Benchmark for UO2(SeO3) (P21/m)

Formation energy. Calculations give -2.232 eV/atom with r2SCAN+rVV10, -2.181 eV/atom with HSE06+D3, -2.065 eV/atom with DFT (PBE), -2.212 eV/atom with rVV10, -2.214 eV/atom with r2SCAN+D3(BJ) and -2.237 eV/atom with r2SCAN+D4. In the lab it is -1522 kJ/mol, or -2.2535 eV/atom (formation enthalpy, 298.15 K) and -1520 kJ/mol, or -2.251 eV/atom (formation enthalpy, 298.15 K, National Bureau of Standards evaluation of thermochemical measurements).

Volume. Calculations give 14.8 Å³/atom with r2SCAN+rVV10, 15.06 Å³/atom with r2SCAN+D3(BJ), 15.18 Å³/atom with r2SCAN+D3(BJ)-ATM, 15.1 Å³/atom with r2SCAN+D4, 16.99 Å³/atom with DFT (PBE), 15.31 Å³/atom with rVV10 and 14.8 Å³/atom with HSE06+D3. Experiment gives 15.22 Å³/atom (diffraction).